LiSi$_{2}$N$_{3}$ [No. 36], valence-band holes by r²SCAN + SOC → 900 K Seebeck coefficient when doped to 1e+18 carriers per cubic centimeter 808 μV K⁻¹, 900 K Seebeck coefficient when doped to 1e+19 carriers per cubic centimeter 610 μV K⁻¹, 900 K Seebeck coefficient when doped to 1e+20 carriers per cubic centimeter 411 μV K⁻¹, 900 K Seebeck coefficient when doped to 1e+21 carriers per cubic centimeter 216 μV K⁻¹
Mn3Nb6O11 [P-3m1] by r²SCAN+U → magnetization M 0.00 μB per atom
C12H9InO6 [Pmc21] by r²SCAN+rVV10 → theoretical direct band gap 2.56 eV
Co$_{3}$S$_{4}$ [No. 12] by DFT (r2SCAN) → conduction-band density-of-states effective mass 2.0 m_e, conduction band effective density of states N$_{c}$ at 300 K 7.3e+19 per cm³, separation between the lowest conduction band and the next one of the same spin 0.09 eV, effective mass of holes 0.35 m_e, valence band DOS mass 0.54 m_e, effective density of states for holes at T = 300 K 9.9e+18 per cm³
MoNi5 [P-62m] by DFT (r2SCAN) → reflectivity for light of wavelength 450 nm 69 %, reflectivity for light of wavelength 550 nm 64 %, reflectivity for light of wavelength 633 nm 60 %, reflectivity for light of wavelength 650 nm 60 %
IrYF$_{6}$ [No. 148] by SevenNet-0 (machine-learned potential) (remark: without LO-TO splitting) → highest-frequency Γ mode without LO–TO splitting 563 cm-1
C$_{18}$H$_{14}$N$_{2}$O [No. 15] by r²SCAN+rVV10 → energy above the convex hull 234 meV atom⁻¹, E$_{coh}$ 5.25 eV/atom, theoretical density 1.38 g/cc
Tm5Ir3 [P63/mcm] by DFT (r2SCAN) → unscreened Drude plasma frequency ħω_p 2.40 eV, lowest plasmon frequency 13.42 eV, negative of the ratio of the real to the imaginary part of the permittivity at 633 nm 0.18, solar absorptance α$_{s}$ (opaque) 41 %, daylight transmission at 10 nm thickness 25 %, bandwidth of hyperbolic dispersion 0.00 eV
Th3P4-type La$_{3}$S$_{4}$ by BEEF-vdW → magnetization M 0.04 μB per atom
La$_{2}$MgSi$_{3}$ [No. 69] by DFT (r2SCAN) → unscreened Drude plasma frequency ħω_p 2.47 eV, lowest principal unscreened plasma frequency 2.18 eV, lowest plasmon frequency 13.47 eV, solar absorptance α$_{s}$ (opaque) 47 %, daylight transmission at 10 nm thickness 33 %, bandwidth of hyperbolic dispersion 0.00 eV
V2(HPO4)3(PO4) [P1] by r²SCAN+U → effective density of states for holes at T = 300 K 4.2e+20 per cm³, splitting between the top valence band and the next same-spin band 0.63 eV, energy distance to the opposite-spin VBM 0.72 eV
MnWF$_{6}$ [No. 148] by r²SCAN+U → n(Mn 3d) per atom summed over filled states 5.1, normalized first moment of the occupied Mn 3d projected density of states about the VBM -2.19 eV, n(W 5d) per atom summed over filled states 3.3, normalized first moment of the occupied W 5d projected density of states about the VBM -3.89 eV, n(F 2p) per atom summed over filled states 5.6, normalized first moment of the occupied F 2p projected density of states about the VBM -5.14 eV
TaZnAl$_{2}$ [No. 139] by DFT (r2SCAN) → shear elastic modulus 95.9 GPa, E-modulus 235 GPa, Poisson ratio 0.23, theoretical density 7.99 g/cc, hydrostatic bulk modulus 142 GPa, elastic anisotropy index Aᵁ 1.3
TlBiCr$_{2}$O$_{8}$ [No. 147] by DFT (r2SCAN) → distance between the nearest chromium and oxygen atoms 1.60 Å, distance between the nearest bismuth and oxygen atoms 2.31 Å, distance between the nearest thallium and oxygen atoms 3.09 Å
Bi4Ge3O12 [I-43d] by r²SCAN shifted to the HSE06 gap → long-wavelength index of refraction 2.01, clamped-ion dielectric permittivity ε(∞) 4.05, real refractive index (589 nm) 2.06, ν$_{d}$ 28, optical absorption edge at 1 μm⁻¹ (direct transitions only) 4.99 eV, theoretical blueshift of the absorption onset from the bandgap 0.03 eV; vs experiment: refractive index 2.15 (undoped), electronic permittivity 4.33 (at room temperature, by infrared reflectivity, on a single crystal)
Pt [Fm-3m] by DFT (r2SCAN) (remark: metallic, and in good metals electrons carry most of the heat) → electron thermal conductivity k$_{e}$ at 300 K (WF law) 79 W/m·K, ratio of bulk to shear moduli (K/G) 5.41, longitudinal speed of sound 4.00 km/s, shear sound velocity 1.54 km/s, mean sound speed 1.75 km/s, Debye temperature T$_{D}$ 210 K, glass limit of κ$_{lat}$ 0.64 W/m·K; vs experiment: longitudinal speed of sound 4.15 km/s, transverse speed of sound 1730 m/s (293 K), mean speed of sound 1.933 km/s (Debye average of CRC Handbook measured speeds), Debye temperature 240 K (calorimetric, low-temperature limit)